Simulation summary

crystal & symmetry & system & theory & result & experiment \\
\hline
orthorhombic Ba2Lu2O5 & No. 46 & - & r²SCAN & lattice thermal conductivity in its best direction at 300 K by the Boltzmann equation in r2SCAN 2.65 W/(m K) & - \\
tetragonal Hg2GeTe4 & No. 82 & temperature: 300 & r²SCAN+rVV10 & lattice thermal conductivity in its best direction at 300 K by the Boltzmann equation in r2SCAN 1.24 W/(m K); mean lattice thermal conductivity with one isotope of each element at 300 K by the Boltzmann equation in r2SCAN 1.10 W/(m K); share of the heat-carrying phonons' scattering that is by four-phonon collisions at 300 K by the Boltzmann equation in r2SCAN 17.0 %; free path beyond which half of the heat is carried at 300 K by the Boltzmann equation in r2SCAN 58.1 nm; lattice thermal conductivity along a at 300 K by the Boltzmann equation in r2SCAN 1.24 W/(m K); lattice thermal conductivity along b at 300 K by the Boltzmann equation in r2SCAN 1.24 W/(m K) & thermal conductivity 1 W/(m K) (polycrystal, 323 K, less the electrons' part) \\
CsSn3Sb3 & Pnma & temperature: 300 & r²SCAN & lattice thermal conductivity in its best direction at 300 K by the Boltzmann equation in r2SCAN 1.98 W/(m K); mean lattice thermal conductivity with one isotope of each element at 300 K by the Boltzmann equation in r2SCAN 0.89 W/(m K); share of the heat-carrying phonons' scattering that is by four-phonon collisions at 300 K by the Boltzmann equation in r2SCAN 16.3 %; free path beyond which half of the heat is carried at 300 K by the Boltzmann equation in r2SCAN 12.6 nm; lattice thermal conductivity along a at 300 K by the Boltzmann equation in r2SCAN 0.44 W/(m K); lattice thermal conductivity along b at 300 K by the Boltzmann equation in r2SCAN 1.98 W/(m K) & - \\
orthorhombic Ga2AlN3 & No. 44 & - & r²SCAN & lattice thermal conductivity in its best direction at 300 K by the Boltzmann equation in r2SCAN 149.86 W/(m K) & - \\
orthorhombic K2SiN2 & No. 72 & - & r²SCAN & lattice thermal conductivity in its best direction at 300 K by the Boltzmann equation in r2SCAN 18.28 W/(m K) & - \\
tetragonal BeZnSi2P4 & No. 82 & - & r²SCAN & lattice thermal conductivity in its best direction at 300 K by the Boltzmann equation in r2SCAN 40.48 W/(m K) & - \\
wolframite InTaO4 & No. 13 & - & r²SCAN & lattice thermal conductivity in its best direction at 300 K by the Boltzmann equation in r2SCAN 16.04 W/(m K) & - \\
NaCl-type BaPo & - & - & r²SCAN & lattice thermal conductivity in its best direction at 300 K by the Boltzmann equation in r2SCAN 5.60 W/(m K); rise in the lattice thermal conductivity in r2SCAN at 300 K with one isotope of each element 0.16 % & - \\
monoclinic Cu2CdSiTeSe3 & No. 8 & - & r²SCAN & lattice thermal conductivity in its best direction at 300 K by the Boltzmann equation in r2SCAN 3.40 W/(m K); mean lattice thermal conductivity with one isotope of each element at 300 K by the Boltzmann equation in r2SCAN 3.23 W/(m K); share of the heat-carrying phonons' scattering that is by four-phonon collisions at 300 K by the Boltzmann equation in r2SCAN 15.0 %; free path beyond which half of the heat is carried at 300 K by the Boltzmann equation in r2SCAN 142.0 nm; lattice thermal conductivity along a at 300 K by the Boltzmann equation in r2SCAN 3.27 W/(m K); lattice thermal conductivity along b at 300 K by the Boltzmann equation in r2SCAN 3.40 W/(m K) & - \\
AlN & F-43m & temperature: 300 & r²SCAN & lattice thermal conductivity in its best direction at 300 K by the Boltzmann equation in r2SCAN 312.86 W/(m K); mean lattice thermal conductivity with one isotope of each element at 300 K by the Boltzmann equation in r2SCAN 313.18 W/(m K); share of the heat-carrying phonons' scattering that is by four-phonon collisions at 300 K by the Boltzmann equation in r2SCAN 2.0 %; free path beyond which half of the heat is carried at 300 K by the Boltzmann equation in r2SCAN 170.0 nm; lattice thermal conductivity along a at 300 K by the Boltzmann equation in r2SCAN 312.86 W/(m K); lattice thermal conductivity along b at 300 K by the Boltzmann equation in r2SCAN 312.86 W/(m K) & AlN (P63mc): thermal conductivity 285 W/(m K) (300 K) \\
Rb4P2Se9 & C2/c & - & r²SCAN+rVV10 & lattice thermal conductivity in its best direction at 300 K by the Boltzmann equation in r2SCAN 0.40 W/(m K) & - \\
orthorhombic KCuZrTe3 & No. 62 & temperature: 300 & r²SCAN & lattice thermal conductivity in its best direction at 300 K by the Boltzmann equation in r2SCAN 2.11 W/(m K); mean lattice thermal conductivity with one isotope of each element at 300 K by the Boltzmann equation in r2SCAN 1.14 W/(m K); share of the heat-carrying phonons' scattering that is by four-phonon collisions at 300 K by the Boltzmann equation in r2SCAN 9.6 %; free path beyond which half of the heat is carried at 300 K by the Boltzmann equation in r2SCAN 10.8 nm; lattice thermal conductivity along a at 300 K by the Boltzmann equation in r2SCAN 0.93 W/(m K); lattice thermal conductivity along b at 300 K by the Boltzmann equation in r2SCAN 2.11 W/(m K) & - \\
monoclinic K2HgZn2GeTe6 & No. 15 & temperature: 300 & r²SCAN+rVV10 & lattice thermal conductivity in its best direction at 300 K by the Boltzmann equation in r2SCAN 0.31 W/(m K); mean lattice thermal conductivity with one isotope of each element at 300 K by the Boltzmann equation in r2SCAN 0.26 W/(m K); share of the heat-carrying phonons' scattering that is by four-phonon collisions at 300 K by the Boltzmann equation in r2SCAN 21.8 %; free path beyond which half of the heat is carried at 300 K by the Boltzmann equation in r2SCAN 3.9 nm; lattice thermal conductivity along a at 300 K by the Boltzmann equation in r2SCAN 0.30 W/(m K); lattice thermal conductivity along b at 300 K by the Boltzmann equation in r2SCAN 0.27 W/(m K) & - \\
triclinic ordered Hf0.875Ti0.125O2 & No. 1 & - & r²SCAN & lattice thermal conductivity in its best direction at 300 K by the Boltzmann equation in r2SCAN 5.47 W/(m K) & - \\
monoclinic ordered In0.25Ga0.75N & No. 8 & - & r²SCAN & lattice thermal conductivity in its best direction at 300 K by the Boltzmann equation in r2SCAN 94.55 W/(m K) & - \\
GeSiS4 & I-4 & - & r²SCAN & lattice thermal conductivity in its best direction at 300 K by the Boltzmann equation in r2SCAN 11.35 W/(m K) & - \\